First-principles data

orthorhombic CaZrO3 [Cmcm] by r²SCAN → cell volume per atom 13.1 Å³/atom; vs experimental value: CaZrO3 (Pm-3m): volume = 12.99 Å³/atom (diffraction)